Calculated properties

Electrons in Cu2InGaTe4 (space group I-4) was studied in HSE06 + SOC, where its highest power factor over relaxation time (with a coefficient of at least 100 microvolt per K, 300 K) equals 1.4 ×10¹⁰ W/(m K² s) and its highest power factor over relaxation time (with a coefficient of at least 100 microvolt per K, 600 K) equals 30 ×10¹⁰ W/(m K² s).
Within hybrid DFT (HSE06), Zn2AlO2N (space group Cmc21) (carriers: holes) is found to have a hole mass in HSE06, in the lightest direction of 0.55 mₑ, a hole mass in HSE06, in the heaviest direction of 4.70 mₑ, an assured density-of-states mass of the holes in HSE06 of 2.32 mₑ, a complexity factor of the holes in HSE06 of 2.4, an assured complexity factor of the holes in HSE06 of 2.4 and a least vertical distance from the holes' band to the next, near its edge, in HSE06 of 0.00 eV.
Within PBEsol+DMFT, Fe2Ir4Pt3 (space group C2/m) (on the lattice of Fe2Ir4Ni3) is found to have a calculated band gap of 0.00 eV.
Cs2HfF6 (space group P-3m1) was studied in DFT (r2SCAN), where its volume equals 19.5 Å³/atom. In the lab, it shows a volume of 19.65 Å³/atom (diffraction).
Within LC-ωPBE, As3 Ga6 P2 Sb1 (space group Cm, No. 8) (uniaxial strain ∥ [001]: +1%) is found to have an onset of strong absorption (10 per μm) of 5.788 eV, a reflectance at 589 nm of 20.09 %, a refractive index at 589 nm of 2.625, an extinction coefficient at 589 nm of 0.000, a refractive index at 193 nm of 4.167 and an extinction coefficient at 193 nm of 0.828.
Within r2SCAN+rVV10, P63/mmc nickel arsenide (10-10) grown on P4/nmm bismuth oxychloride (001) is found to have a shortest distance across of 3.15 Å.
Within DFT (r2SCAN), Ag4In3Sn (space group Pmm2) is found to have a states at the Fermi level per eV per atom of its element (Ag 4d) of 0.043, a states at the Fermi level per eV per atom of its element (In 5s) of 0.11, a states at the Fermi level per eV per atom of its element (In 5p) of 0.34, a states at the Fermi level per eV per atom of its element (Sn 5s) of 0.074 and a states at the Fermi level per eV per atom of its element (Sn 5p) of 0.43.
Within DFT (r2SCAN), Pt2 Sc1 Sr1 Ti1 (space group I-4m2, No. 119) is found to have a calculated band gap with spin-orbit coupling of 0.00 eV.
Within r2SCAN with HSE06 band edges, S_Zn in Be1 S5 Zn4 (space group I-4m2, No. 119) (at (0, 0, 0.41) on a 4e lattice site) is found to have a transition level above valence band (+2/+1) of 0.19 eV, a transition level below conduction band (+2/+1) of 3.56 eV, a transition level above valence band (+1/0) of 0.77 eV, a transition level below conduction band (+1/0) of 2.98 eV, a transition level above valence band (0/-1) of 1.85 eV and a transition level below conduction band (0/-1) of 1.90 eV.
Ge2 Pd3 Y1 (space group P63/mmc, No. 194) was studied in DFT (r2SCAN), where its electrons per atom (filled shells, Ge 4p) equals 2.9 and its band centre from the Fermi level (filled shells, Ge 4p) equals -3.51 eV.
Within DFT (r2SCAN), SrGe2B2O8 (space group Pnma) (at 600 K) is found to have a lattice thermal conductivity of 2.0 W/(m K), an isotopically pure lattice thermal conductivity of 2.0 W/(m K), a lattice thermal conductivity in 100 nm grains of 1.7 W/(m K), a lattice thermal diffusivity of 0.66 mm²/s, an isochoric heat capacity of 3.00 MJ/(m³ K) and a heat capacity weighted anharmonic linewidth percent of frequency of 4.3.
C1 Mo1 N1 Ti1 (space group P-6, No. 174) was studied in r2SCAN+SOC, where its density of states within about 0.4 eV of the Fermi level equals 0.421 states/eV per atom.
Within hybrid DFT (HSE06), Ti_Hf in a-Hf0.1667Si0.1667O0.6667 (averaged over sites) (remark: this method missed its lab check; a learned potential made the glass) is found to have a vertical level above valence band (charge +1 to 0) of 2.57 eV, a vertical level below conduction band (charge +1 to 0) of 3.39 eV, a vertical level above valence band (charge 0 to -1) of 5.16 eV, a vertical level below conduction band (charge 0 to -1) of 0.77 eV, a vertical level above valence band (charge -1 to 0) of 2.43 eV and a vertical level below conduction band (charge -1 to 0) of 3.51 eV.
Al2 Co2 Ti1 (space group R3m, No. 160) was studied in EAM (force field) (remark: doubtful: it relaxed to a cell whose proportions differ from the given one's by over 8%), where its lowest optical phonon at the zone centre (negative if imaginary) equals 67.28 cm⁻¹.
Within r2SCAN+rVV10, C4H8Cl2CuN2O4 (space group C2/c, No. 15) is found to have a distance to the next valence band of its spin of 0.00 eV.
Within DFT (r2SCAN), Mn2FePd8 (space group C2/m) is found to have a mean Bader charge (Mn) of 0.90 e, a mean Bader charge (Fe) of 0.85 e and a mean Bader charge (Pd) of -0.33 e.
Within DFT (r2SCAN), C1 Co1 Cr2 (space group Pnma, No. 62) is found to have a field gradient Vzz (Cr) of 1.81 ×10²¹ V/m², a field gradient's asymmetry (Cr) of 0.56, a quadrupole coupling size (Cr) of 6.58 MHz, a highest NQR line (Cr) of 3.45 MHz, a field gradient Vzz (Co) of -3.79 ×10²¹ V/m² and a field gradient's asymmetry (Co) of 0.82.
Within r2SCAN shifted to the HSE06 gap, Al1 F3 (space group Cmmm, No. 65) is found to have a refractive index at long wavelengths of 1.33, an electronic permittivity of 1.76, a refractive index at 589 nm of 1.33, a birefringence at long wavelengths of 0.009, a birefringence at 589 nm of 0.009 and a Abbe number of 150. Measurements on Al1 F3 (R-3c) find a refractive index of 1.38 (average index).
Within DFT (r2SCAN), Sc2PdCu (space group Fm-3m) is found to have a calculated band gap of 0.00 eV.
Within DFT (r2SCAN), Ga2 Te1 Y4 (space group I-42d, No. 122) is found to have an absorption of a small sphere in water (400 to 700 nm) of 19 μm²/μm³ and an absorption of a small sphere in water (700 to 1350 nm) of 6.5 μm²/μm³.
Within r2SCAN+rVV10, Fm-3m Au(111) on Pca21 ZrO2(100), fit 4 is found to have a shortest distance across of 2.32 Å and an interface dipole of 0.441 eV.
Ru4 Ta1 Ti3 (space group Pmmm, No. 47) was studied in DFT (r2SCAN), where its bulk modulus equals 241 GPa.
Within DFT (r2SCAN), Ge2 Lu1 Ni2 (space group I4/mmm, No. 139) is found to have an electron phonon coupling lambda of 0.47, a three lowest branches share of lambda of 43 %, a superconducting temperature of 0.67 K, a superconducting temperature anisotropic of 0.78 K, a superconducting temperature by McMillan's formula of 0.78 K and a superconducting temperature by Allen and Dynes formula of 0.80 K.
Ca1 Rh1 Sn1 (space group P-62m, No. 189) was studied in DFT (r2SCAN), where its states at Fermi level with spin-orbit coupling equals 0.47 per eV per atom.